Task: estimate the PBEsol+U result for LiCo2GaS4 (space group I-42m).
Answer: theoretical smallest direct gap 1.992 eV

Q: What does HSE06+D3(BJ) give for titanium trisulfide (space group Cmcm, no. 63)?
A: The theoretical smallest direct gap is 1.020 eV.
Experiment gives TiS3 (P21/m) a band gap of 1.0 eV.

Task: estimate the HSE06 result for GeHfO3 (space group Pm-3m, no. 221).
Answer: theoretical smallest direct gap 2.902 eV

Q: What does GW (G0W0 from r²SCAN) give for post-perovskite CaPtO3?
A: The theoretical smallest direct gap is 3.029 eV.

Q: What does HSE06 give for Ag3NbSeTe3 (space group R3m, no. 160)?
A: The theoretical smallest direct gap is 2.205 eV and the hole conductivity effective mass (directional harmonic mean) is 0.477 m₀.

Task: estimate the HSE06+D3 result for C20H16Br2 (space group P-1, no. 2) (+1.6% biaxial (001) strain at constant perpendicular cell length).
Answer: theoretical smallest direct gap 4.371 eV, energy relative to the unstrained structure -0.004 meV per atom and mean biaxial stress (tension positive) 0.299 GPa

Task: estimate the HSE06+D3(BJ) result for MgSnO3 (space group P21/m) (+3% biaxial strain in the (001) plane, other dimensions held).
Answer: theoretical smallest direct gap 3.467 eV, energy relative to the unstrained structure 16.03 meV per atom and mean biaxial stress (tension positive) 6.038 GPa

Task: estimate the DD-RSH-CAM result for MgZn2F6 (space group P-31m, no. 162) (at 4 GPa).
Answer: theoretical smallest direct gap 12.30 eV

Task: estimate the HSE06 result for Zn4S3Se (space group Amm2).
Answer: theoretical smallest direct gap 1.037 eV

Task: estimate the HSE06 result for zinc-blende indium(III) nitride.
Answer: theoretical smallest direct gap 0.539 eV
In the lab, it shows a band gap of 0.61 eV (zincblende, direct).

Task: estimate the r²SCAN+D4 result for Te2O3F2 (space group P-1, no. 2) (biaxially strained by -1% in the (001) plane).
Answer: theoretical smallest direct gap 3.989 eV

Task: estimate the HSE06 result for the (11-20) face of ordered Cd0.5Hg0.5S0.5Se0.5 (space group P3m1, no. 156) (thickness t = 10.6 Å).
Answer: theoretical smallest direct gap 1.800 eV